Computed values

CdSiAsP in I-42d, tetragonal, random solid solution / r²SCAN / formation energy: -0.24 eV per atom
claudetite II (As2O3) in P21/c / HSE06 / electronic permittivity: 3.53 / refractive index: 1.88 / birefringence: 0.177 / reflectance below the gap: 0.093 / electronic polarisability: 8.73 Å³ per formula unit [observed: refractive index = 1.92 (claudetite, at 589 nm, anisotropic crystal), size of the birefringence = 0.14 (claudetite, greatest minus least index)]
UFe2Ge2 in I4/mmm, tetragonal / GGA-PBEsol (remark: doubtful) / volume: 15.0 Å³ per atom
LiFeF6 in P42nm / r2SCAN+U / other spins edge below the valence band top: 0.25 eV / other spins edge above the conduction band bottom: 0.30 eV
ordered Hf0.8Zr0.2S1.8Te0.2 in P3m1, trigonal, (0001) in-plane biaxial strain of +1% / optB88-vdW / density of states within about 0.4 eV of the Fermi level: 0.180 states/eV per atom
EuNiSn3 in I4mm, tetragonal, (001) in-plane biaxial strain of +1.6% / PET-OMat-S (machine-learned potential) / energy relative to the unstrained cell: 3.719 meV/atom / mean in-plane stress, positive in tension: 1.509 GPa
reedmergnerite (NaSi3BO8) / revPBE / isotropic shear modulus: 44.5 GPa / isotropic Young's modulus: 108 GPa / isotropic Poisson's ratio: 0.213 / elastic constant C11: 204 GPa / elastic constant C12: 10.5 GPa / elastic constant C13: 41.2 GPa
Zr3Mn in P4/mmm / r²SCAN / field gradient Vzz (Mn): -1.13 ×10²¹ V/m² / field gradient's asymmetry (Mn): 0.00 / quadrupole coupling size (Mn): 9.05 MHz / highest NQR line (Mn): 2.72 MHz
YHg2(10-11) in P6/mmm, hexagonal, terminated by Hg over Y / r²SCAN / work function: 3.69 eV
bodieite (Bi2(SO4)(TeO3)2), substitutional carbon on the oxygen site (CO), Wyckoff site 8f, x = 0.2, y = 0.39, z = 0.01, optimal growth conditions for forming this defect / r2SCAN with HSE06 band edges (remark: further charges may be stable) / formation energy with Fermi level at valence band top (charge -2): 10.98 eV
Cs2BiSbTe4 in Pm, monoclinic, 1/1 superlattice / r²SCAN / formation energy: -0.67 eV per atom
Rb2Mg2S3 in C2/m / perturbation theory (r2SCAN) / electronic permittivity, as AMSET was given it: 3.4
CsTl2SbBr6 in R3, rhombohedral / r2SCAN+rVV10 shifted to the HSE06 gap / refractive index at 589 nm (across c): 2.18 / refractive index at 589 nm (along c): 2.16
CaMgIn in P4/nmm, tetragonal / r²SCAN / formation energy: -0.42 eV per atom
Sc4GeCSb in Cmcm, orthorhombic / r²SCAN / field gradient Vzz (Sb): -7.36 ×10²¹ V/m² / field gradient's asymmetry (Sb): 0.16 / quadrupole coupling size (Sb): 96.7 MHz / highest NQR line (Sb): 28.9 MHz
C10H20MnO12 in P-1, triclinic / r2SCAN+U+rVV10 / bulk over shear modulus: 2.44 / longitudinal sound speed: 4.67 km/s / transverse sound speed: 2.41 km/s / mean sound speed: 2.69 km/s / Debye temperature: 394 K / minimum lattice thermal conductivity: 1.3 W/(m K)
MgMn2AuN in P4/mmm, tetragonal / r²SCAN / unscreened plasma energy of free electrons: 5.24 eV / least unscreened plasma energy over polarisations: 4.98 eV / lowest plasmon: 8.91 eV / plasmonic quality −ε1/ε2 at 633 nm: 0.02 / sunlight absorbed by an opaque piece: 44 % / daylight through a 10 nm film: 37 %
indium orthovanadate in I41/amd, tetragonal / r²SCAN (remark: without LO-TO splitting) / highest zone-center phonon frequency: 927 cm⁻¹ [observed: InVO4 (Cmcm): highest zone-centre phonon = 918 cm⁻¹ (Raman)]
NaCa3RuO6 in R-3c, rhombohedral / HSE06 / calculated least direct gap: 2.86 eV
Nb3Ir2In3 in P-62m / r²SCAN / states at Fermi level with spin-orbit coupling: 0.52 per eV per atom
KFeTi2O6 in C2/c, monoclinic / HSE06 / calculated least direct gap: 4.22 eV
silver gallium germanium sulfide in I-4, tetragonal, silver-on-gallium antisite defect (AgGa), at the chemical potential limit most favorable to the defect / r2SCAN with HSE06 band edges / formation energy with Fermi level at valence band top (charge +1): 1.42 eV / formation energy with Fermi level at valence band top (charge -1): 2.63 eV / formation energy with Fermi level at valence band top (charge -2): 4.24 eV / formation energy with Fermi level at valence band top (charge -3): 7.50 eV / formation energy with Fermi level at valence band top (charge -4): 10.50 eV
Rb2MgGaSb2 in Ibam / r2SCAN+rVV10 / volume: 33.3 Å³ per atom
monopotassium phosphate in P2/c, monoclinic / r²SCAN / mean electron effective mass: 0.53 electron masses
BaSr2Te3 in Immm, orthorhombic / r2SCAN+rVV10 / electron density of states mass: 0.89 m_e / effective density of conduction states at 300 K: 2.1e+19 per cm³ / distance to the next conduction band: 0.45 eV / hole mass: 0.66 m_e / hole density of states mass: 1.2 m_e / effective density of valence states at 300 K: 3.3e+19 per cm³
monoclinic zirconium oxide in P21/c, monoclinic / PBE0 (remark: without LO-TO splitting) / highest zone-center phonon frequency: 759 cm⁻¹ [observed: highest zone-centre phonon = 757 cm⁻¹ (monoclinic, highest Raman-active mode, Raman spectroscopy)]
Ti5TaSn2 in P-4m2, tetragonal / r²SCAN / net magnetic moment: 0.59 μB per atom
C2H6KNO4S2 in P21/c, monoclinic / r2SCAN+rVV10 / mean electron effective mass: 0.67 electron masses
C8H23Cl2N3V in Cc, monoclinic / r2SCAN+rVV10 / nearest neighbours (N–H): 1.02 Å / nearest neighbours (H–C): 1.09 Å / nearest neighbours (N–C): 1.44 Å / nearest neighbours (N–V): 1.63 Å / nearest neighbours (V–Cl): 2.35 Å
Na6Ga2As3P in Cm, on the lattice of Na6Al2As3P / HSE06 / calculated smallest direct gap: 1.508 eV
Zr6SnSb in Amm2, orthorhombic / r²SCAN / electrons per atom (filled shells, Sb 5s): 1.5 / band centre from the Fermi level (filled shells, Sb 5s): -10.38 eV / electrons per atom (filled shells, Sb 5p): 3.6 / band centre from the Fermi level (filled shells, Sb 5p): -3.85 eV
CoNi2Ga4 in I4/mmm, tetragonal / r²SCAN / bulk modulus: 150 GPa